Simulation summary

1. intermetallic Ag6ZnGa (space group Fm-3m, cubic): PBEsol, quasi-harmonic to first order, at constant pressure heat capacity at constant pressure at 300 K by PBEsol 205.6 J/(mol K)
2. galena (lead sulphide) (PbS), at 3 GPa: LDA average linear CTE at 300 K 11.86 10⁻⁶/K, Grüneisen constant γ at 300 K 1.676, Cp(300 K) 48.74 J/(mol K), S_298.15 82.76 J/(mol K); vs lab value: PbS (Fm-3m) at ambient pressure: Grüneisen parameter 1.9 (polycrystal, 340 K, approximate value), heat capacity 11.83 cal/(mol K) (298 K); PbS (galena, Fm-3m) at ambient pressure: linear thermal expansion coefficient 19 10⁻⁶/K (300 K), standard entropy 21.84 cal/(mol K) (298.15 K)
3. LaAgSb2 (space group P4/nmm), at 4 GPa: PET-OMAD-S (machine-learned potential) lowest optical phonon frequency at Γ (imaginary shown as negative) 54.80 1/cm, average linear CTE at 300 K 16.92 10⁻⁶/K, Grüneisen constant γ at 300 K 2.424, Cp(300 K) 101.04 J/(mol K), S_298.15 176.12 J/(mol K); vs lab value: LaAgSb2 (P4/nmm) at ambient pressure: linear thermal expansion coefficient 15 10⁻⁶/K (single crystal, 300 K, capacitive dilatometry of Bud'ko et al.)
4. HgZnTe2 (mercury zinc telluride) (space group P3m1, trigonal): PBEsol lowest optical phonon frequency at Γ (imaginary shown as negative) 23.90 1/cm, average linear CTE at 300 K 5.921 10⁻⁶/K, linear thermal expansion coefficient perpendicular to the c axis at 300 K 5.331 10⁻⁶/K, linear thermal expansion coefficient parallel to the c axis at 300 K 7.102 10⁻⁶/K, Grüneisen constant γ at 300 K 0.611, Cp(300 K) 97.56 J/(mol K)
5. intermetallic LuAu2 (space group I4/mmm, tetragonal): a learned potential, harmonic, on a structure that the potential relaxed and DFT didn't ω_upper/ω_lower of the lowest phonon gap (MLIP, 1 if none) 1, ZPE (MLIP) 17.7 meV per atom, harmonic lattice entropy at 298 K from ML force field phonons 138.3 J/(mol K)
6. InGaAlP3 (indium gallium aluminum phosphide) (space group Imm2, orthorhombic): PET-OMAD-S (machine-learned potential) lowest optical phonon frequency at Γ (imaginary shown as negative) 68.18 1/cm, average linear CTE at 300 K 3.278 10⁻⁶/K, Grüneisen constant γ at 300 K 0.445, Cp(300 K) 131.10 J/(mol K), S_298.15 165.48 J/(mol K)
7. BaPb2F6 (space group Immm), temperature: 300: self-consistent phonons (a learned potential corrected by r²SCAN, on DFT's structure as the potential relaxed it when warm) lowest static mode wavenumber in the superlattice at 300 K from SCPH using an r2SCAN-corrected machine-learned force field 21 1/cm, static frequency of the softest cell-doubling mode at 300 K (SCPH, r2SCAN-corrected potential) 34 1/cm, static frequency of the lowest Γ-point optical phonon at 300 K from SCPH with an r2SCAN-corrected potential 44 1/cm, σ^A (300 K, SCPH, r²SCAN-corrected ML potential) 0.40, SCPH phonon free energy at 300 K using a machine-learned potential corrected to r2SCAN -27.6 meV per atom, vibrational entropy at 300 K by SCPH in a potential corrected to r2SCAN 315.0 J/(mol K)
8. Rh3Sn (space group Pm-3m): PET-MAD, harmonic, at constant volume, on a structure that the potential relaxed and DFT didn't harmonic heat capacity at 298 K by a learned potential 95.6 J/(mol K)
9. CaNi2P2 (calcium nickel phosphide) (space group I4/mmm, tetragonal): PBEsol lowest optical phonon frequency at Γ (imaginary shown as negative) 139.0 1/cm, average linear CTE at 300 K 12.79 10⁻⁶/K, Grüneisen constant γ at 300 K 1.860, Cp(300 K) 115.20 J/(mol K), S_298.15 129.35 J/(mol K)
10. ScInGaN3 (scandium indium gallium nitride) (space group P3m1, trigonal): PET-OMAD-S (machine-learned potential) S_298.15 124.32 J/(mol K)
11. NaZnAs (sodium zinc arsenide) (space group P4/nmm, tetragonal): PBEsol lowest optical phonon frequency at Γ (imaginary shown as negative) 69.02 1/cm, average linear CTE at 300 K 22.11 10⁻⁶/K, linear thermal expansion coefficient perpendicular to the c axis at 300 K 20.86 10⁻⁶/K, linear thermal expansion coefficient parallel to the c axis at 300 K 24.63 10⁻⁶/K, Grüneisen constant γ at 300 K 1.406, Cp(300 K) 73.86 J/(mol K)
12. Dy2CuP2 (space group P63/mmc): PBEsol, quasi-harmonic to first order, at constant pressure, with the electrons' part, if any heat capacity at constant pressure at 300 K by PBEsol 117.0 J/(mol K)